Computed values

With r²SCAN+U and HSE06, we obtain for Sr3Fe3TaSi2O14 (P321) an elastic tensor component C11 of 133 GPa, an elastic tensor component C12 of 73.3 GPa, an elastic tensor component C13 of 73.0 GPa, an elastic tensor component C33 of 194 GPa, an elastic tensor component C44 of 43.0 GPa and an elastic tensor component C14 of -7.8 GPa.
Calculations on the (0001) surface of Ba3Al5 (P63/mmc) (ending in half a plane of Ba over Al) with r²SCAN yield a surface energy γ of 0.45 J/m^2.
With r²SCAN, we obtain for orthorhombic Sc2Cu3Ga4 (No. 64) a scandium 3d occupation number per atom of 1.9, a band center ε_3d − EF of occupied Sc states of -1.78 eV, a copper 3d occupation number per atom of 9.7, a band center ε_3d − EF of occupied Cu states of -3.58 eV, a gallium 4s occupation number per atom of 1.2 and a band center ε_4s − EF of occupied Ga states of -6.69 eV.
With HSE06, we obtain for monoclinic Cs2I3Br (No. 12) a calculated minimum vertical band gap of 2.065 eV.
With HSE06, we obtain for monoclinic KScCrBr6 (No. 15) a largest absolute integrated magnetization in any Cr atomic sphere of 3.57 μB.
With r²SCAN, we obtain for orthorhombic BaMgTe2O7 (No. 40) a one-dimensional rms displacement of Ba atoms at 298 K of 0.088 Å, a one-dimensional rms displacement of Mg atoms at 298 K of 0.077 Å, a one-dimensional rms displacement of Te atoms at 298 K of 0.068 Å and a one-dimensional rms displacement of O atoms at 298 K of 0.091 Å.
Calculations on orthorhombic Hf2Ir3Ni3 (No. 47) (-0.75% isotropic strain within the (010) plane) with MS-PBEl yield a density of states within about 0.2 eV of the Fermi energy of 0.773 states/eV per atom.
Calculations on tetragonal Nb2WFe (No. 123) with r²SCAN yield a real part of the dielectric constant at a wavelength of 633 nm of 4.6 and an imaginary dielectric function ε2(633 nm) of 30.
Calculations on trigonal Sc2TeO6 (No. 150) with HSE06 yield an electronic dielectric constant of 3.77, a n of 1.94, a linear birefringence of 0.055, an optical reflectivity at photon energies below Eg of 0.102 and an electronic polarizability αe of 12.2 Å³ per formula unit.
Calculations on monoclinic CsK5I6 (No. 12) with r²SCAN+rVV10 yield an effective hole mass mh parallel to [101] of 2.2 m_e, a hole mass along the b-axis of 2.6 m_e and an effective hole mass mh parallel to [10−1] of 2.8 m_e.
With HSE06, we obtain for 2H-WSe2 (No. 194) a calculated minimum vertical gap between the valence and conduction bands of 1.93 eV and a calculated band gap with SOC of 1.44 eV. In experiments on WSe2 (P63/mmc), the smallest direct gap is 1.73 eV (2H) and the band gap is 1.3 eV (2H, time-resolved ARPES).
With r²SCAN, we obtain for tetragonal CaBe2N2 (No. 140) (temperature: 600 K) a frequency ω at which the normalized cumulative κL reaches 50% of 300 1/cm and a frequency ω at which the normalized cumulative κL reaches 90% of 613 1/cm.
With harmonic phonons (r²SCAN+U, with PBEsol+U's Born charges), we obtain for monoclinic LiV4O10 (No. 4) (element: O) a minimum Γ-point optical phonon frequency using r2SCAN with a Hubbard U correction (imaginary modes negative) of 59 1/cm, a r2SCAN+U maximum zone-center phonon frequency without the nonanalytic correction of 1048 1/cm, a lowest phonon frequency at cell-doubling wave vectors (r2SCAN+U, negative if imaginary) of 16 1/cm, a largest imaginary phonon frequency (r2SCAN+U, reported as negative, 0 if none) of 0 1/cm, an upper limit of the r²SCAN+U phonon spectrum of 1091 1/cm and an average phonon frequency (r2SCAN+U) of 402 1/cm.
With r²SCAN, we obtain for cubic KCaCoH6 (No. 216) a highest pure quadrupole resonance frequency of hydrogen of 0.051 MHz.
Calculations on AgCoSe2 (R3m) with r²SCAN shifted to the HSE06 gap yield a calculated energy difference ΔE (absorption onset minus band gap) of 0.85 eV, a threshold energy for direct absorption of 10 per micrometer of 1.67 eV, a direct-transition absorption coefficient α(589 nm) of 36 per μm and an ideal PCE at 0.5 μm absorber thickness (direct transitions only) of 10.6 %.
With r²SCAN, we obtain for Mg5Ag12Al2 (C2/m) an Ag-4d N(EF) per eV per Ag atom of 0.035 and an Al-3p N(EF) per eV per Al atom of 0.57.
With r²SCAN, we obtain for Sc5In2Al (I4/mmm) a shear modulus of 36.7 GPa, an elastic modulus (E) of 93.6 GPa, a Poisson ratio (ν) of 0.28, a crystal density of 4.49 g/cc, a B of 69.4 GPa and a universal elastic anisotropy (AU) of 2.7.
Calculations on half-Heusler LiCdSb with Meep, on r²SCAN+rVV10 with the gap of HSE06 yield a wire-grid polarizer extinction ratio at 365 nm of 37.2 dB and a transmittance of the wire-grid polariser at a wavelength of 365 nm of 60 %.
Calculations on orthorhombic RbLiBr2 (No. 71) (under an applied pressure of 4.5 GPa) with r²SCAN yield a total (electronic + ionic) dielectric constant of 4.9.
With r²SCAN, we obtain for monoclinic Sr3Ag2Ge4 (No. 12) a R at λ = 450 nm of 44 %, a R at λ = 550 nm of 41 %, a R at λ = 633 nm of 40 % and a R at λ = 650 nm of 40 %.
With r²SCAN, we obtain for the (110) surface of L12 NbRu3 (Pm-3m) (ending in half a plane of Ru over NbRu) a directionally averaged tensile surface stress of 1.8 N/m.
Calculations on BaAg3Ga (Fmm2) with r²SCAN yield a mean Bader effective charge QB of Ba of 1.31 e, a mean Bader effective charge QB of Ag of -0.42 e and a mean Bader effective charge QB of Ga of -0.04 e.
Calculations on NbBi (Pmma) with r²SCAN+rVV10 yield a calculated bandgap of 0.00 eV.
Calculations on Na4Y3NpS8 (R-3m) with r²SCAN yield a mean Bader effective charge QB of Na of 0.87 e, a mean Bader effective charge QB of Y of 2.03 e, a mean Bader effective charge QB of Np of 1.89 e and a mean Bader effective charge QB of S of -1.43 e.